{"compound": "CaNi5Si3", "space_group": "Cmcm", "system": "compare: mixture", "method": "RPBE", "V0 (RPBE) [Å³ per atom]": 14.34, "formation energy computed using the RPBE functional [eV atom⁻¹]": -0.567}
{"compound": "Tl2Cu2SnS4", "space_group": "Ibam", "system": "compare: mixture", "method": "RPBE", "V0 (RPBE) [Å³ per atom]": 25.43, "formation energy computed using the RPBE functional [eV atom⁻¹]": -0.297, "experimental value": "volume 22.58 Å³/atom (175 K, diffraction)"}